First-principles data

| compound | symmetry | case | theory | remark | result | experiment |
|---|---|---|---|---|---|---|
| Li4WO5 | P-1 | - | HSE06 | - | calculated direct gap Eg^dir 5.20 eV; calculated band gap in the presence of spin-orbit coupling 5.11 eV; ρ_calc 5.46 g/cm³; formation energy with respect to competing phases -29 meV atom⁻¹ | optical gap = 4.12 eV (powder, absorption onset in UV-Vis diffuse reflectance), band gap = 4.12 eV (powder, UV-Vis diffuse reflectance) |
| monoclinic Ga2O3 | - | - | PBEsol+D3(BJ) | doubtful: it includes the strain energy of another functional's geometry | formation energy from the elements -1.92 eV per atom | formation enthalpy = -1089 kJ/mol (298.15 K) |
| orthorhombic KAlH2 | Cmcm | - | r²SCAN | - | hole effective mass along c 0.12 m_e | - |
| K4Al2Nb11O20F | I4/mmm | - | r²SCAN | - | B/G 1.77; longitudinal elastic wave velocity (vl) 7.16 km/s; transverse wave speed cT 4.07 km/s; vm 4.52 km/s; characteristic Debye temperature Θ 574 K; κL,min 1.5 W/(m K) | - |
| VS | P63/mmc | - | r²SCAN | - | average net Bader charge per V atom 1.30 e; average net Bader charge per S atom -1.30 e | - |
| monoclinic C8H10Se4 | P21 | - | HSE06+D3 | - | average volume per atom 12.8 Å³ per atom | - |
| orthorhombic Ca3Ni2Sn2 | Pbcm | 119Sn Mössbauer effect | r²SCAN | - | site-averaged isomer shift δIS (CaSnO3 or SnO2 reference) 1.72 mm/s | - |
| cubic Ca4MgPt | F-43m | - | r²SCAN | - | unscreened Drude plasma energy 2.42 eV; position of the lowest plasmon resonance 9.85 eV; LSPR quality factor −ε′/ε″ (λ = 633 nm) 1.2; solar energy absorption of an opaque layer 32 %; daylight transmission at 10 nm thickness 50 %; ⟨ε2^inter⟩ (800–2500 nm) 32 | - |
| monoclinic CrNi3Ir | P21/m | - | r²SCAN | - | EFG Vzz (Cr) -1.65 ×10²¹ V/m²; ηQ(Cr) 0.28; Cr NQCC (absolute value) 5.97 MHz; highest pure quadrupole resonance frequency of chromium 3.02 MHz | - |
| β-AgVO3 | Cm | - | r²SCAN | signs depend on the cell's orientation | piezo constant e11 0.00 C/m²; piezo constant e12 0.11 C/m²; piezo constant e13 0.14 C/m²; piezo constant e15 -0.02 C/m²; piezo constant e24 0.30 C/m²; piezo constant e26 0.00 C/m² | - |
| Cs4Na4Sb | I4/m | - | r²SCAN | - | net magnetization 0.00 μB per atom | - |
| monoclinic Cu4VCl6F | Cm | - | r2SCAN+U | - | density of electronic states at εF 0.53 per eV per atom | - |
| triclinic C15H12N2OS | P-1 | - | r2SCAN+rVV10 | - | elastic constant C45 0.4 GPa; elastic constant C46 0.3 GPa; elastic constant C56 1.8 GPa | - |
| orthorhombic WO(PO4) | Pna21 | (100)-oriented surface, top layer O, then P, from the bulk band edges | HSE06 | - | surface ionisation energy 7.96 eV | - |
| Li2TeIBr5 | Cm | -2% uniaxial strain along [100] | PET-OMat-S+D3(BJ) (machine-learned potential) | without LO-TO splitting | highest phonon wavenumber at q = 0 (without LO–TO splitting) 278 1/cm | - |
| tetragonal SrIrPdGaSn | P4/nmm | 119Sn Mössbauer effect | r²SCAN | - | isomer shift at Sn nuclei (CaSnO3 or SnO2 standard) 1.64 mm/s; quadrupole splitting ΔEQ of Sn 0.45 mm/s; EFG Vzz (Sn) -5.45 ×10²¹ V/m²; ηQ(Sn) 0.00 | - |
| orthorhombic SrPd2Al | Pnma | (010)-oriented surface | r²SCAN | - | E_surf 0.90 J/m^2 | - |
| cubic CoV | Pm-3m | +1% uniaxial deformation along [110], cell otherwise fixed | MEAM (force field) | - | strain energy per atom 1.017 meV atom⁻¹; applied uniaxial stress (σ > 0 for tension) 2.847 GPa | - |
| monoclinic Bi4MgO9 | P2/c | - | r²SCAN | - | r2SCAN Eg w/o SOC 1.59 eV | - |
| WCu2Te4 in bilayer form | - | - | r2SCAN+rVV10 | this method failed a lab check: work of separation | ideal work of separation 0.358 J/m^2 | - |
| monoclinic MgCr2O7 | P21 | - | r²SCAN | - | formation energy from the elements -1.99 eV per atom | - |
| monoclinic C7H4BrN3O2 | P21/c | - | r2SCAN+rVV10 | - | ΔE_hull 450 meV atom⁻¹; E_coh per atom 5.00 eV per atom; ρ_calc 2.05 g/cm³ | - |
| monoclinic FePt3Ga | C2/c | - | r²SCAN | - | average net Bader charge per Fe atom 0.93 e; average net Bader charge per Pt atom -0.60 e; average net Bader charge per Ga atom 0.86 e | - |
| cubic Cs2MnVBr6 | Fm-3m | - | HSE06 | - | largest sphere-integrated Mn moment magnitude 4.55 Bohr magnetons; largest sphere-integrated V moment magnitude 2.65 Bohr magnetons | - |